Compound, Symmetry, Method, Result, experiment
B₂F₇Rb, "Cm, #8", "r²SCAN, of the electrons alone, at long wavelengths", birefringence 0.010; refractive index n 1.312, -
Cl₅RbSn₂, "I4/mcm, #140", "r²SCAN, of the electrons alone, at long wavelengths", birefringence 0.257; refractive index n 1.982, -
I₄NaO₁₂Y, "Cc, #9", "r²SCAN, of the electrons alone, at long wavelengths", birefringence 0.076; refractive index n 1.957, -
Ga₂NiSe₄, "I4/m, #87", "r²SCAN, of the electrons alone, at long wavelengths", birefringence 0.131; refractive index n 3.021, -
O₄RhTa, "P4̄2₁m, #113", "r²SCAN, of the electrons alone, at long wavelengths", birefringence 0.061; refractive index n 2.755, -
As₄CuInSi₂, "I4̄, #82", "r²SCAN, of the electrons alone, at long wavelengths", birefringence 0.002; refractive index n 3.660, -
Be(N3)Br, C2/m, "r²SCAN, of the electrons alone, at long wavelengths", birefringence 0.247; refractive index n 1.704, -
Cd₂MgP₂, "P3̄m1, #164", "r²SCAN, of the electrons alone, at long wavelengths", birefringence 0.176; refractive index n 3.443, -
Al₂O₈Si₂Sr, "C2/c, #15", "r²SCAN, of the electrons alone, at long wavelengths", birefringence 0.013; refractive index n 1.586, "refractive index 1.5741 (at 589 nm, least principal value, immersion)"
AlC₂LiN₄, "C2/m, #12", "r²SCAN, of the electrons alone", birefringence 0.580; refractive index n 1.862, -
B₆CaHg₂O₁₂, "P1̄, #2", "HSE06, of the electrons alone, at long wavelengths", birefringence 0.272; refractive index n 1.653, -
Na₂PtSe₂, "Cmc2₁, #36", "r²SCAN, of the electrons alone", birefringence 0.906, -
ISbTe, "R3m, #160", "HSE06+D3, of the electrons alone, at long wavelengths", birefringence 0.762; refractive index n 3.550, -
GaS, "C2/m, #12", "r²SCAN, of the electrons alone", birefringence 0.422; refractive index n 2.455, GaS (P63/mmc): refractive index 2.715 (at 633 nm)
O₂Ti, "Pmmn, #59", "r²SCAN, of the electrons alone, at long wavelengths", birefringence 0.723; refractive index n 2.332, "O2Ti (anatase, I41/amd): refractive index 2.55 (visible); O2Ti (rutile, P42/mnm): size of the birefringence 0.287 (at 589 nm)"
K2PdTe2, Immm, "r²SCAN, of the electrons alone, at long wavelengths", birefringence 1.362; refractive index n 2.657, -
AuClO, "P2₁/c, #14", "r²SCAN, of the electrons alone", birefringence 0.455; refractive index n 2.585, -
fluorite-type MgF2, Fm-3m, "HSE06, of the electrons alone, at long wavelengths", birefringence 0.000; refractive index n 1.420, "MgF2 (P42/mnm): size of the birefringence 0.012 (single crystal, at 589.3 nm), refractive index 1.37 (at 2300 nm)"
CsScS2, P63/mmc, "r²SCAN, of the electrons alone, at long wavelengths", birefringence 0.194; refractive index n 2.317, -
P₂Rb₂Si, "Ibam, #72", "r²SCAN, of the electrons alone, at long wavelengths", birefringence 0.449; refractive index n 2.232, -
Te3O5F2, P21, "r²SCAN, of the electrons alone, at long wavelengths", birefringence 0.229; refractive index n 2.017, -
PPdS₄Tl, "P4₂/mcm, #132", "r²SCAN, of the electrons alone", birefringence 0.248; refractive index n 2.248, -